Calculated properties

Task: estimate the r2SCAN result for intermetallic Y4Mg5In (C2/m).
Answer: stiffness coefficient c11 81.2 GPa, stiffness coefficient c12 35.8 GPa, stiffness coefficient c13 29.0 GPa, stiffness coefficient c22 98.4 GPa, stiffness coefficient c23 5.3 GPa and stiffness coefficient c33 95.9 GPa

Q: What does r2SCAN give for intermetallic Mg3PdGa (Pm)?
A: The bare intraband plasma frequency ħω_p is 4.97 eV, the minimum Drude plasma frequency over polarization directions is 4.32 eV, the first (lowest) plasmon energy is 12.28 eV, the negative of the ratio of the real to the imaginary part of the permittivity at 633 nm is 0.70, the solar absorptance at zero transmittance is 27 % and the daylight transmission at 10 nm thickness is 18 %.

Task: estimate the r2SCAN result for the (111) surface of Sr3Rh8B6 (Fmmm) (ending in half a plane of Sr over Rh).
Answer: E_vac − EF 3.11 eV

Task: estimate the r2SCAN result for V2MoB4 (Immm).
Answer: theoretical energy gap 0.00 eV

Task: estimate the r2SCAN result for Sc3AuC (scandium gold carbide) (Pm-3m).
Answer: DOS at EF with SOC 0.65 per eV per atom

Q: What does r2SCAN give for CaYCuSi3 (calcium yttrium copper silicide) (Fmmm)?
A: The stiffness coefficient c11 is 218 GPa, the stiffness coefficient c12 is 36.4 GPa, the stiffness coefficient c13 is 59.7 GPa, the stiffness coefficient c22 is 130 GPa, the stiffness coefficient c23 is 35.7 GPa and the stiffness coefficient c33 is 216 GPa.

Q: What does r2SCAN give for MgPt2P (Pnma)?
A: The mean Mg Bader volume is 5.6 Å3, the mean Pt Bader volume is 21.4 Å3 and the mean P Bader volume is 14.5 Å3.

Task: estimate the r2SCAN result for 2H-AlCuO2 (P63/mmc) (remark: doubtful).
Answer: orientationally averaged effective hole mass (harmonic average) 5.005 m0
Measurements on AlCuO2 (delafossite 3R, R-3m) find a hole mass of 0.9 m_e (single crystal, in the basal plane, 300 K, ARPES).

Q: What does HSE06 give for a (001)-oriented surface of intermetallic BaPdIn (P213) (10.7 Å thick)?
A: The density of states within about 0.2 eV of the Fermi energy is 0.520 states/eV per atom.

Task: estimate the vdW-DF2 result for Cl8CsF4K3 (I4/mmm) (remark: doubtful).
Answer: orientationally averaged effective hole mass (harmonic average) 2.558 m0

Task: estimate the DD-RSH-CAM result for a Ca self-interstitial in Ca3WO6 (calcium tungsten oxide) (P21/c) (remark: further charges may be stable).
Answer: FWHM at 300 K of the luminescence from hole capture by a centre of charge +1 0.75 eV

Q: What does r²SCAN+rVV10 give for Cs2PtTe2 (cesium platinum telluride) (Immm)?
A: The distance to the convex hull is 0.0 meV per atom, the cohesive energy of the solid is 3.52 eV/atom, the mass per unit volume is 6.35 g cm⁻³ and the energy of formation including the spin-orbit interaction is -0.960 eV/atom.